Simulation summary

Formula & Symmetry & System & Functional & Remark & Result & lab value \\
\hline
KCdSbBr6 & P312 & - & SCAN+rVV10 & doubtful: it includes the strain energy of another functional's geometry & formation enthalpy -1.23 eV atom⁻¹ & - \\
Zr2Cu2Si3 & Cmcm & - & DFT (r2SCAN) & - & Zr 4d projected DOS at the Fermi level (states/eV per Zr atom) 0.72; Cu 3d projected DOS at the Fermi level (states/eV per Cu atom) 0.067; Si 3p projected DOS at the Fermi level (states/eV per Si atom) 0.10 & - \\
distorted inverse spinel LiCuVO$_{4}$ & - & - & r²SCAN+U & - & average volume per atom 10.1 Å³ per atom & volume = 10.29 Å³/atom (diffraction) \\
ordered Cd$_{0.8}$Hg$_{0.2}$O(001) & I4/m & 9.4 Å slab & N12 & doubtful & work function φ 4.78 eV & - \\
ordered Sn$_{0.5}$Ge$_{0.5}$S$_{0.5}$Se$_{0.5}$ & P2$_{1}$/m & (001) biaxial strain, ε = -1% & rev-vdW-DF2 & - & E$_{strain}$ 1.606 meV atom⁻¹; average in-plane normal stress (+ tensile, − compressive) -0.961 GPa & - \\
Fm-3m Ni(100) on P4/mmm FeNi(001), fit 2 & - & - & r²SCAN+rVV10 & - & work of separation (WoS) 6.11 J m-2; minimum atom–atom distance between film and substrate 2.50 Å; contact potential difference (CPD) 0.200 eV & - \\
HfNiCuAl & P$\bar{6}$m2 & - & DFT (r2SCAN) & - & L* (CIELAB colour) 73; a* coordinate in CIELAB color space 0.00; b* coordinate in CIELAB colour space -1; C*$_{ab}$ 1 & - \\
Ba$_{5}$In$_{2}$ & Ibam & - & DFT (r2SCAN) & - & μ$_{0M}$ 0.001 T; spin polarization of the density of states at the Fermi level 78 % & - \\
C$_{15}$H$_{12}$ClN$_{3}$O$_{4}$ & Cc & - & r²SCAN+rVV10 & - & C–Cl nearest-neighbor distance 1.73 Å & - \\
CaPdAlGe & R3m & - & DFT (r2SCAN) & - & average volume per atom 20.9 Å³ per atom & - \\
AgCuS & Pnma & - & DFT (r2SCAN) & - & K$_{0}$ 48 GPa & - \\
Bi2OS2 & Cmc21 & (150) surface, ending in half a plane of O2S2 over Bi, from the bulk band edges & hybrid DFT (HSE06) & - & surface electron affinity χ 3.47 eV & - \\
ZrTa3Al2 & Fmm2 & on the lattice of ZrTa3Ga2 & hybrid DFT (HSE06) & - & density of states N(E) averaged over approximately E$_{F}$ ± 0.2 eV 0.362 states/eV per atom & - \\
SrMg$_{2}$Bi$_{2}$ & P$\bar{3}$m1 & temp. 600 K & r²SCAN+rVV10 & - & frequency at 50% cumulative lattice thermal conductivity 43 cm^-1; frequency at 90% cumulative lattice thermal conductivity 74 cm^-1 & - \\
Immm Li2PdO2(001) on C2/m As2Te3(100) & - & - & r²SCAN+rVV10 & - & work of separation (WoS) 0.259 J m-2; minimum atom–atom distance between film and substrate 2.75 Å; interfacial dipole shift -0.263 eV & - \\
ZrSe$_{5}$ & Cmcm & hole transport & r²SCAN+SOC & The undoped crystal's own electrons and holes change the coefficient by 10 μV/K or more up to 10¹⁸ per cm³ at 300 K, up to 10¹⁹ at 600 K and up to 10²⁰ at 900 K, and the second set's often at heavier doping and lower temperature too. Those values, of which some even have their sign reversed, hang on the gap, and on giving electrons and holes the same relaxation time. r2SCAN usually makes a gap too narrow. HSE06 gives these bands a gap of 0.19 eV & Seebeck coefficient (1e+18 cm⁻³ doping, 300 K) 185 μV K⁻¹; Seebeck coefficient (1e+19 cm⁻³ doping, 300 K) 194 μV K⁻¹; Seebeck coefficient (1e+20 cm⁻³ doping, 300 K) 46 μV K⁻¹ & - \\
YScV$_{2}$O$_{8}$ & I$\bar{4}$m2 & - & DFT (r2SCAN) & - & magnetization M 0.00 Bohr magnetons per atom & - \\
Cd$_{6}$S$_{5}$Se & P31m & - & DFT-PBEsol & - & wavenumber of the lowest-lying optical phonon at the Brillouin zone centre (negative if imaginary) 39.98 cm^-1 & - \\
InGaZnO4 & P2/m & N on O's site next to W on In's site, an ordered alloy & hybrid DFT (HSE06) & N_O–W_In(+5) is lower with its parts further apart; the host may rearrange around N_O–W_In(+5); N_O–W_In(+5) may not be converged & metastable trap level E$_{t}$ − E$_{v}$ (6+/5+) 0.02 eV; metastable trap depth E$_{c}$ − E$_{t}$ (6+/5+) 2.96 eV; metastable trap level E$_{t}$ − E$_{v}$ (5+/4+) 0.48 eV; metastable trap depth E$_{c}$ − E$_{t}$ (5+/4+) 2.50 eV & - \\
Gd$_{2}$GeI$_{2}$ & P$\bar{3}$m1 & temp. 300 K & r²SCAN+rVV10 & - & intragranular κ$_{lat}$ along the a axis (grain size 100 nm) 4.8 W/mK; κ$_{L}$ along b in a single 100 nm grain 4.8 W/mK; single-grain lattice thermal conductivity κ$_{l}$ (c axis, 100 nm grain) 0.48 W/mK & - \\
Sr3ScCrO6 & R-3c & - & r²SCAN+U & - & shear modulus μ 74.3 GPa; E-modulus 185 GPa; Poisson's ratio (μ) 0.25; D$_{calc}$ 5.11 g/cc; bulk modulus B 122 GPa; A$_{U}$ 0.35 & - \\
YRhSi & P4/nmm & - & DFT (r2SCAN) & - & resistivity × MFP, worst axis 26.6 ×10⁻¹⁶ Ω m²; current spin polarisation P 40 % & - \\
AlGaAs (Al fraction 0.125)/Al$_{0.5625}$Ga$_{0.4375}$As$_{0.6875}$Sb$_{0.3125}$ interface, (001) orientation, at the in-plane lattice constant of GaAs & - & - & HSE06+SOC & - & barrier height for electrons going from Al$_{0.125}$Ga$_{0.875}$As to Al$_{0.5625}$Ga$_{0.4375}$As$_{0.6875}$Sb$_{0.3125}$ 0.210 eV; barrier height for holes going from Al$_{0.125}$Ga$_{0.875}$As to Al$_{0.5625}$Ga$_{0.4375}$As$_{0.6875}$Sb$_{0.3125}$ -0.298 eV; calculated band gap E$_{g}$ of Al$_{0.125}$Ga$_{0.875}$As 1.44 eV; calculated band gap E$_{g}$ of Al$_{0.5625}$Ga$_{0.4375}$As$_{0.6875}$Sb$_{0.3125}$ 1.35 eV & - \\
Y$_{6}$Sb$_{5}$Se & C2/m & - & r²SCAN+rVV10 & - & volume-normalized absorption cross section of a small nanosphere in water (400–700 nm) 12 μm²/μm³; volume-normalized absorption cross section of a small nanosphere in water (700–1350 nm) 3.9 μm²/μm³ & - \\
CoPd & Cmcm & - & DFT-PBEsol & - & ρ(300 K) 3.6 μΩ-cm & - \\
CaS$_{3}$O$_{10}$ & P2$_{1}$/c & - & DFT (r2SCAN) & - & static ε$_{r}$ 5.7 & - \\
Sc$_{3}$Hf & Imm2 & - & DFT (r2SCAN) & - & real part ε$_{1}$ of the complex permittivity for 633 nm light 3.5; optical dielectric constant (imaginary part, 633 nm) 22 & - \\
IrSi$_{2}$ & Fm$\bar{3}$m & - & DFT (r2SCAN) & - & unscreened free-electron (Drude) plasma energy 6.67 eV; lowest plasmon energy 22.30 eV; −ε′/ε″ (633 nm) 1.5; solar energy absorption of an opaque layer 31 %; visible light transmission (VLT) through a 10 nm film 56 %; interband ε$_{2}$ averaged over 800–2500 nm 31 & - \\
ordered AgSbSe$_{0.5}$S$_{2.5}$ & Cm & at a pressure of 1.5 GPa & rMS-RPBEl & - & density of states N(E) averaged over approximately E$_{F}$ ± 0.2 eV 0.485 states/eV per atom & - \\
YZn$_{2}$AlGa & Pma2 & SL with (m, n) = (2, 2) & PET-MAD-S 1.6 (machine-learned potential) & - & K$_{0}$ 80 GPa & - \\
AlGe$_{4}$N$_{5}$ & Cmc2$_{1}$ & - & DFT (r2SCAN) & - & magnetization M 0.00 Bohr magnetons per atom & - \\
Zr$_{6}$Rh$_{5}$Pd & Immm & - & DFT (r2SCAN) & - & Pd-site V$_{zz}$ 1.31 ×10²¹ V/m²; Pd-site field-gradient asymmetry parameter 0.27; magnitude of the Pd quadrupole coupling constant 20.9 MHz; highest NQR transition frequency for Pd 6.19 MHz & - \\